With r2SCAN+D3(BJ), we obtain for a 2D slab of SnO2 (tin(IV) oxide) (two monolayers stacked with a 180° twist, oxygen above oxygen) a computed VBM–CBM gap of 2.93 eV. With HSE, we obtain for Rb2HgF4 (R3m, No. 160) a computed VBM–CBM gap of 4.04 eV. With HSE, we obtain for K2AuAlAs2 (P42/m, No. 84) a computed VBM–CBM gap of 2.05 eV. Calculations on GaBP2 (P3m1, No. 156) (+2% equibiaxial strain in (0001)) with GGA-PBEsol yield a computed VBM–CBM gap of 0.43 eV. Calculations on GaB2N2P (P3m1, No. 156) (fixed AlB2N2P cell) with r2SCAN0 yield a computed VBM–CBM gap of 2.32 eV. Calculations on chalcopyrite NaPN2 (+1.5% equibiaxial strain in (001)) with HSE06@PBE yield a computed VBM–CBM gap of 6.08 eV. Calculations on Zr2NiS (P21/m, No. 11) with r²SCAN yield a computed VBM–CBM gap of 0.00 eV. With PW91, we obtain for cubic potassium zinc trifluoride (at 3 GPa) a computed VBM–CBM gap of 3.83 eV. Calculations on Pb4Cu3RuO12 (R3, No. 146) with r²SCAN yield a computed VBM–CBM gap of 0.00 eV. Calculations on LiNbO2 (P63/mmc) with DFT-LDA yield a computed VBM–CBM gap of 1.69 eV. With HSE, we obtain for Li2Fe3VO8 (Imm2) a computed VBM–CBM gap of 2.91 eV. With PW91, we obtain for Ti3Ru5 (Im-3m, No. 229) a computed VBM–CBM gap of 0.00 eV. With HSE, we obtain for K5As2 (R-3m) a computed VBM–CBM gap of 0.39 eV. Calculations on Zr2N2S (P-3m1, No. 164) (-1.5% equibiaxial strain in (0001)) with r²SCAN yield a computed VBM–CBM gap of 0.89 eV. In the lab, Zr2N2S (P63/mmc) shows an optical gap of 2.9 eV (film, nanostructure, 99 nm, ellipsometry). Calculations on CsRbGeBrI5 (Imm2) (on the lattice of CsRbSnBrI5) with PBE+SOC yield a computed VBM–CBM gap of 0.00 eV. Calculations on TlCuThTeSe2 (Cmcm, No. 63) with DD-r2SCANH with spin-orbit coupling yield a computed VBM–CBM gap of 2.19 eV.